First-principles data

Q: What does GGA-PBEsol give for B19 TiAu (Pmma)?
A: The a-axis length is 4.586 angstrom, the b is 2.889 angstrom, the unit-cell parameter c is 4.902 angstrom, the D_calc is 12.52 g/cc, the mean nearest-neighbour distance is 2.789 angstrom and the shortest Ti nearest-neighbour distance is 2.789 angstrom.
Measurements on it find a = 4.6, b = 2.93, c = 4.85 Å (powder, X-ray diffraction, on the paper's own axes).

Q: What does r²SCAN give for Ga4As3Sb (I-42m)?
A: The a-axis length is 5.786 angstrom and the unit-cell parameter c is 11.55 angstrom.

Task: estimate the r²SCAN result for substitutional Ga on the Al site in NbMnIrAl (F4̄3m) (12.5% Ga).
Answer: a-axis length 6.088 angstrom, mean dopant–neighbour distance over the 8 closest atoms 2.649 angstrom and volumetric strain based on volume per atom 0.030 %

Q: What does r²SCAN give for PtCuAl6 (P4/mmm) (at 6 GPa)?
A: The a-axis length is 3.892 angstrom, the unit-cell parameter c is 7.523 angstrom, the D_calc is 6.127 g/cc, the mean nearest-neighbour distance is 2.642 angstrom, the shortest Al nearest-neighbour distance is 2.605 angstrom and the longest Al–X distance (X = first-shell neighbor) is 2.812 angstrom.

Task: estimate the r²SCAN result for substitutional Co on the Ir site in IrNiCu₂Al₄ (Cmm2) (1 in 4).
Answer: a-axis length 5.125 angstrom, b 7.799 angstrom, unit-cell parameter c 5.117 angstrom, mean dopant–neighbour distance over the 12 closest atoms 2.609 angstrom and volumetric strain based on volume per atom -1.239 %

Task: estimate the r²SCAN result for TiNbMoZn (P4mm) (-3% uniaxial strain along [001]).
Answer: a-axis length 3.287 angstrom, unit-cell parameter c 5.845 angstrom, D_calc 7.944 g/cc, mean nearest-neighbour distance 2.726 angstrom, shortest Mo nearest-neighbour distance 2.727 angstrom and longest Mo–X distance (X = first-shell neighbor) 3.287 angstrom

Q: What does GGA-PBEsol give for Mg₂Cd₂ZnTe₅ (R3m)?
A: The a-axis length is 4.513 angstrom, the unit-cell parameter c is 55.37 angstrom, the D_calc is 4.981 g/cc, the mean nearest-neighbour distance is 2.742 angstrom, the shortest Mg nearest-neighbour distance is 2.770 angstrom and the longest Mg–X distance (X = first-shell neighbor) is 2.797 angstrom.

Task: estimate the r²SCAN result for AgAuSn₈ (C222).
Answer: a-axis length 6.580 angstrom, b 11.98 angstrom, unit-cell parameter c 6.488 angstrom, D_calc 8.146 g/cc and mean nearest-neighbour distance 2.898 angstrom

Task: estimate the GGA-PBEsol result for Mn₃Al₂B₂ (Cmmm) (spins ferromagnetic).
Answer: a-axis length 2.856 angstrom, b 17.12 angstrom, unit-cell parameter c 2.815 angstrom, D_calc 5.799 g/cc and mean nearest-neighbour distance 2.108 angstrom

Q: What does rVV10 give for TlGaSeTe (R3m)?
A: The a-axis length is 4.201 angstrom, the unit-cell parameter c is 50.01 angstrom, the D_calc is 6.266 g/cc and the mean nearest-neighbour distance is 2.719 angstrom.

Q: What does r²SCAN give for CuIn₂AsS₂ (I4̄m2)?
A: The a-axis length is 4.102 angstrom, the unit-cell parameter c is 16.80 angstrom, the D_calc is 5.079 g/cc, the mean nearest-neighbour distance is 2.446 angstrom and the shortest interatomic distance d_min is 2.344 angstrom.

Task: estimate the r²SCAN result for MgTiPd14 (P4/mmm).
Answer: a-axis length 5.535 angstrom and unit-cell parameter c 7.830 angstrom

Task: estimate the r²SCAN result for Ti₂CoIn (C2/m).
Answer: a-axis length 12.54 angstrom, b 3.093 angstrom, unit-cell parameter c 6.934 angstrom, D_calc 6.702 g/cc, mean nearest-neighbour distance 2.450 angstrom and angle between the a and c axes of the conventional cell 96.85 °

Q: What does r²SCAN give for wurtzite AlN (P63mc)?
A: The a-axis length is 3.105 angstrom, the unit-cell parameter c is 4.975 angstrom, the D_calc is 3.277 g/cc, the mean nearest-neighbour distance is 1.887 angstrom and the average distance d_avg from N to the 4 nearest atoms is 1.890 angstrom.
In the lab, it shows a = 3.11, c = 4.97 Å (wurtzite) and a density of 3.23 g/cm³ (298 K).

Task: estimate the r²SCAN result for Al substituting for Hg in HgCr2Se4 (I41/amd) (1 in 4).
Answer: a-axis length 7.626 angstrom, unit-cell parameter c 10.80 angstrom, mean dopant–neighbour distance over the 4 closest atoms 2.442 angstrom and volumetric strain based on volume per atom -1.071 %

Task: estimate the r²SCAN result for V₃GaC (Cmcm).
Answer: a-axis length 2.975 angstrom, b 10.17 angstrom, unit-cell parameter c 7.943 angstrom, D_calc 6.481 g/cc, mean nearest-neighbour distance 2.123 angstrom and shortest C nearest-neighbour distance 2.007 angstrom

Task: estimate the r²SCAN+rVV10 result for HfSnS₂Se₂ (C2/m).
Answer: a-axis length 13.88 angstrom, b 3.709 angstrom, unit-cell parameter c 6.464 angstrom, D_calc 5.826 g/cc, mean nearest-neighbour distance 2.606 angstrom and angle between the a and c axes of the conventional cell 117.2 °

Task: estimate the r²SCAN+D3(BJ) result for TaMoSe₃Te (P3m1).
Answer: a-axis length 3.434 angstrom, unit-cell parameter c 13.19 angstrom, D_calc 7.909 g/cc and mean nearest-neighbour distance 2.592 angstrom

Task: estimate the r²SCAN result for BiSb₃O₈ (C2).
Answer: a-axis length 12.07 angstrom, b 4.887 angstrom, unit-cell parameter c 5.453 angstrom, D_calc 7.490 g/cc, mean nearest-neighbour distance 2.004 angstrom and angle between the a and c axes of the conventional cell 104.5 °

Task: estimate the GGA-PBEsol result for Mg₆MnAs₂ (P6̄2m) (P-62m order with 50% unlike pairs).
Answer: a-axis length 7.163 angstrom, unit-cell parameter c 3.985 angstrom, D_calc 3.288 g/cc and mean nearest-neighbour distance 2.766 angstrom

Task: estimate the r²SCAN result for substitutional Se on the Bi site (site 2 of 2) in rhombohedral BaBiO₃ (R3̄) (1 in 6).
Answer: a-axis length 6.155 angstrom, unit-cell parameter c 14.84 angstrom, mean dopant–neighbour distance over the 6 closest atoms 1.836 angstrom and volumetric strain based on volume per atom -2.058 %

Q: What does HSE06 give for Ag₂HgGeS₄ (I4̄2m) (-3% biaxial strain in the (001) plane)?
A: The a-axis length is 5.456 angstrom, the unit-cell parameter c is 12.26 angstrom, the D_calc is 5.616 g/cc, the mean nearest-neighbour distance is 2.348 angstrom, the shortest Ge nearest-neighbour distance is 2.225 angstrom and the longest Ge–X distance (X = first-shell neighbor) is 2.225 angstrom.
Experimentally, unstrained Ag2HgGeS4 (orthorhombic) has a density of 5.629 g/cm³ (calculated from X-ray cell).

Q: What does revPBE give for NdScO3 (Pnma)?
A: The a-axis length is 5.866 angstrom, the b is 8.144 angstrom and the unit-cell parameter c is 5.638 angstrom.
In the lab, it shows a = 5.777, b = 8.005, c = 5.577 Å (diffraction, on the paper's own axes).

Q: What does HSE06 give for Cr₂N (P3̄1m)?
A: The a-axis length is 4.988 angstrom and the unit-cell parameter c is 4.625 angstrom.
Experiment gives it a = 4.805, c = 4.479 Å (hexagonal close-packed, N superlattice, N-rich end of homogeneity range).

Q: What does LDA give for vacancy-ordered double perovskite Cs₂SnI₆?
A: The a-axis length is 11.283 angstrom.
Experiment gives it a = 11.653 Å (powder, diffraction).

Task: estimate the r²SCAN result for Mg₂CoSn (P6₃/mmc) (+2% uniaxial strain along [11-20]).
Answer: a-axis length 4.388 angstrom, unit-cell parameter c 8.624 angstrom, D_calc 5.155 g/cc, mean nearest-neighbour distance 2.672 angstrom, shortest Co nearest-neighbour distance 2.531 angstrom and longest Co–X distance (X = first-shell neighbor) 2.988 angstrom

Q: What does r²SCAN+D3(BJ) give for AuNbS₃ (P2₁/m)?
A: The a-axis length is 7.464 angstrom, the b is 3.286 angstrom, the unit-cell parameter c is 9.052 angstrom, the D_calc is 6.077 g/cc, the mean nearest-neighbour distance is 2.363 angstrom and the angle between the a and c axes of the conventional cell is 108.2 °.

Q: What does r²SCAN give for substitutional Bi on the Sn site (site 4 of 4) in Au₅Cu₃Sn₈ (P3̄m1) (1 in 24)?
A: The a-axis length is 4.293 angstrom, the unit-cell parameter c is 21.42 angstrom, the mean dopant–neighbour distance over the 6 closest atoms is 2.882 angstrom and the volumetric strain based on volume per atom is 0.567 %.

Q: What does r²SCAN+rVV10 give for a free-standing 2D crystal of PbSnSe₂ (two layers, parallel, Pb over Sn)?
A: The a-axis length is 4.049 angstrom, the mean nearest-neighbour distance is 2.796 angstrom, the thickness between the outermost atoms is 13.74 angstrom and the center-to-center interlayer distance is 8.290 angstrom.

Task: estimate the r²SCAN result for Rb₂CuAgZn₂Se₄ (C2/m) (-0.8% uniaxial strain along [100]).
Answer: a-axis length 13.84 angstrom, b 6.065 angstrom, unit-cell parameter c 6.388 angstrom, D_calc 4.886 g/cc, mean nearest-neighbour distance 2.633 angstrom and shortest Rb nearest-neighbour distance 3.545 angstrom

Q: What does r²SCAN give for substitutional Mo on the Sc site (12-fold site) in Sc₄CSe₃ (Cmmm) (1 in 16)?
A: The a-axis length is 7.575 angstrom, the b is 10.62 angstrom, the unit-cell parameter c is 3.636 angstrom, the d_avg (doped site to nearest atom) is 2.183 angstrom and the volumetric strain based on volume per atom is -0.942 %.

Task: estimate the vdW-DF2 result for SiS2-type BeCl₂.
Answer: a-axis length 5.263 angstrom, b 9.848 angstrom and unit-cell parameter c 5.334 angstrom
Measurements on BeCl2 (Ibam) find a = 5.285, b = 9.807, c = 5.227 Å (diffraction, on the paper's own axes).